Simulation summary

1. Fe2 Ir2 Mg1 [P4/nmm]: r²SCAN compression modulus 124 GPa
2. LaBrI2 [P21/m], neutral La vacancy, 32-atom cell: DD-RSH-CAM theoretical maximum bandgap in the neighbourhood of the Fermi energy 2.522 eV, theoretical E_gap (HOMO-LUMO) 0.527 eV, total spin magnetic moment of the cell 3 μ_B, largest single-site spin moment (m_max) 0.531 μ_B
3. Ag1 Ge1 Yb1 [P-62m]: vdW-DF2 volume per atom 24 Å3/atom [experiment: volume 19.81 Å³/atom (diffraction)]
4. Au4 Ga1 Mg2 Sn1 [R-3m]: r²SCAN plasma frequency ω_p 6.20 eV, root-mean-square Fermi velocity 10.1 ×10⁵ m/s, electrical resistivity times electron MFP 13.6 ×10⁻¹⁶ Ω m², lowest plasma frequency ω_p 6.15 eV, max. plasma freq. 6.23 eV, resistivity–mean free path product along the best axis 13.5 ×10⁻¹⁶ Ω m²
5. As1 Ga2 La5 [I4/mcm]: r²SCAN saturation magnetic polarisation J_s 0.024 T, spin polarization at the Fermi level 13 %
6. ordered AlAs0.5P0.5 [P-4m2], P_Al center: r²SCAN with HSE06 band edges (+/2+) charge transition level above the VBM 0.95 eV, (+/2+) charge transition level below the CBM 0.97 eV, (0/+) charge transition level above the VBM 1.36 eV, (0/+) charge transition level below the CBM 0.55 eV
7. Ba2 Nb1 O6 Tm1 [Fm-3m], La_Ba center: r²SCAN with HSE06 band edges (remark: further charges may be stable; 4f levels left out) (0/+) charge transition level above the VBM 4.02 eV
8. Ba3 Fe2 O9 W1 [P63mc]: r²SCAN+U electron density-of-states effective mass 3.2 m₀, N_c at 300 K 1.4e+20 cm^-3, energy separation to the next conduction band of the same spin 0.09 eV, hole eff. mass 5.1 m₀, valence-band density-of-states effective mass 6.0 m₀, N_v at 300 K 3.7e+20 cm^-3
9. Ba6 Nb4 O18 Sn1 [R-3m]: r²SCAN Ba RMS displacement per axis at 298 K 0.081 Å, Sn RMS displacement per axis at 298 K 0.053 Å, Nb RMS displacement per axis at 298 K 0.061 Å, O RMS displacement per axis at 298 K 0.090 Å
10. sigma-Ni2P2O7, temp. 600 K: r²SCAN+U cubic anharmonic force as a percentage of the harmonic force at classical thermal displacements 18, 100 × τ_4ph⁻¹/τ_total⁻¹ for heat-carrying modes 23, coherences' conductivity κ_C as a percentage of total lattice thermal conductivity 33
11. Ca2 Cu3 Mg1 Sn4 [P-4m2]: r²SCAN (remark: metallic, and in good metals electrons carry most of the heat) Pugh ratio (K/G) 2.52, longitudinal speed of sound 4.09 km s⁻¹, transverse speed of sound 2.09 km s⁻¹, average acoustic velocity 2.34 km s⁻¹, Debye temperature θ_D 248 K, amorphous limit of the lattice thermal conductivity 0.58 W m-1 K-1
12. pyrite-type PtO2, -2.4% biaxial strain parallel to (111): mBEEF volume per atom 10 Å3/atom
13. Al2 Ga3 P4 Sb1 [Cm]: LAK (remark: doubtful: it includes the strain energy of another functional's geometry) formation energy from the elements -0.5 eV per atom
14. NbNiGa [P63/mmc]: r²SCAN avg. Bader charge (Nb) 0.99 e, avg. Bader charge (Ni) -0.66 e, avg. Bader charge (Ga) -0.32 e
15. Ba1 O7 Sr1 Ta2 [Immm]: r²SCAN average frequency weighted by the Ba partial VDOS 99 cm^-1, average frequency weighted by the Sr partial VDOS 137 cm^-1, average frequency weighted by the Ta partial VDOS 182 cm^-1, average frequency weighted by the O partial VDOS 419 cm^-1
16. B1 Ni2 [C2/m]: r²SCAN lowest optical-branch frequency at the BZ center (negative for an imaginary mode) 188.5 cm^-1
17. Gd3WO6Cl3 [P63/m], at 300 K: r²SCAN lattice thermal conductivity 2.1 W m-1 K-1, isotopically pure lattice thermal conductivity 2.1 W m-1 K-1, κ_L at 100 nm grain size 1.7 W m-1 K-1, thermal diffusivity due to phonons 0.91 mm²/s, volumetric heat capacity at constant volume 2.31 MJ/(m³ K), C_v-weighted anharmonic phonon linewidth as % of frequency 2.9
18. Mg2 Pt1 Zn6 [C2/m]: r²SCAN average volume of magnesium atoms by Bader partitioning 6.4 Å3, average volume of platinum atoms by Bader partitioning 30.2 Å3, average volume of zinc atoms by Bader partitioning 16.6 Å3
19. Al1 Sb1 [F-43m]: AM05 compression modulus 53 GPa [experiment: bulk modulus 57.3 GPa (4-coordinated)]
20. Ag2 Ge1 Hg1 Te4 [I-4], holes: HSE06 + spin-orbit coupling thermoelectric power (TEP) at 900 K with doping of 1e+18 per cubic centimetre -62 μV/K, thermoelectric power (TEP) at 900 K with doping of 1e+19 per cubic centimetre 305 μV/K, thermoelectric power (TEP) at 900 K with doping of 1e+20 per cubic centimetre 213 μV/K, thermoelectric power (TEP) at 900 K with doping of 1e+21 per cubic centimetre 84 μV/K
21. wolframite-type InVO4, In_V center: r²SCAN with HSE06 band edges (remark: further charges may be stable) (2−/−) charge transition level above the VBM 0.96 eV, (2−/−) charge transition level below the CBM 2.07 eV
22. Ir2 Ni2 Rh1 [P-3m1]: r²SCAN Ni-site field-gradient asymmetry parameter 0.00, EFG tensor eigenvalue V_zz for Rh -0.73 ×10²¹ V/m², Rh-site field-gradient asymmetry parameter 0.00
23. FrZnGaF6 [Imma]: r²SCAN minimum gallium–fluorine bond distance d_min 1.87 Å, minimum zinc–fluorine bond distance d_min 1.97 Å, minimum francium–fluorine bond distance d_min 3.12 Å
24. S3 Zr2 [R-3]: r²SCAN+rVV10 formation energy from the elements -1.8 eV per atom
25. K6NiCl8 [Fm-3m]: r²SCAN+U+rVV10 EFG tensor eigenvalue V_zz for K 1.82 ×10²¹ V/m², K-site field-gradient asymmetry parameter 0.59, K quadrupolar coupling magnitude 2.66 MHz, maximum potassium nuclear quadrupole resonance (NQR) frequency 1.40 MHz, EFG tensor eigenvalue V_zz for Ni 0.00 ×10²¹ V/m²
26. K3 O6 Rb1 Te2 [P-3]: r²SCAN volume per atom 21 Å3/atom
27. CaGaSi [I41md]: r²SCAN plasma frequency ω_p 4.41 eV, root-mean-square Fermi velocity 6.79 ×10⁵ m/s, electrical resistivity times electron MFP 17.6 ×10⁻¹⁶ Ω m², lowest plasma frequency ω_p 4.27 eV, max. plasma freq. 4.48 eV, resistivity–mean free path product along the best axis 17.2 ×10⁻¹⁶ Ω m²
28. C3 Mo4 Ni3 Sc2 [C2/c]: r²SCAN n(C 2p) per atom summed over filled states 3.2, band center ε_2p − E_F of occupied C states -4.84 eV
29. Cu1 Hf1 Zn2 [F-43m]: r²SCAN wavelength of the reflectance dip 450 nm, reflectance at the dip minimum 40 %
30. Pd1 Sr1 Te1 [F-43m]: GW (G₀W₀@r²SCAN) theoretical smallest direct gap 0.673 eV
31. Cs1 F6 Ni2 [Fd-3m], temp. 300 K: r²SCAN+U cutoff frequency for 50% of the phonon heat transport 103 cm^-1, cutoff frequency for 90% of the phonon heat transport 347 cm^-1
32. C8H9F8N4NiP [C2/c]: r²SCAN+rVV10 shifted to the HSE06 gap direct absorption edge (α = 1 μm⁻¹) 3.97 eV, theoretical optical absorption onset relative to E_g 0.05 eV, direct absorption edge (α = 10 μm⁻¹) 4.83 eV, 589 nm absorption coefficient due to k-conserving transitions 0.00 per μm, ideal solar conversion efficiency of a 0.5 micron thick PV cell without phonon-assisted absorption 0.0 %